DFT results

struvite (NH4MgPO4·6H2O) by r2SCAN+rVV10 => volume 8.0 Å³/atom; vs measured: volume = 8.26 Å³/atom (diffraction)
BaSrCa2N8 (space group P2) by optB88-vdW => volume 15.1 Å³/atom
Ga4CrGe (space group P222_1, No. 17) by r2SCAN meta-GGA => volume 18.7 Å³/atom
CdAg2GeS3Te (space group Pm, No. 6) by DFT (PBEsol) => volume 24.3 Å³/atom
SnLaCsBr6 (space group P312, No. 149) by r2SCAN+rVV10 => volume 42.2 Å³/atom
trigonal BaSi2 (space group P-3m1), +1.5% biaxial strain in the (10-10) plane by DFT-LDA => volume 24.5 Å³/atom; vs measured: unstrained BaSi2 (P-3m1): volume = 25.20 Å³/atom (diffraction)
AgCo2Zr2 (space group Immm, No. 71), biaxially strained by +1.5% in the (001) plane by r2SCAN meta-GGA => volume 16.8 Å³/atom
ordered Cd0.5Hg0.5Se0.5Te0.5 (space group Pmc2_1, No. 26) by HSE06 hybrid DFT => volume 32.2 Å³/atom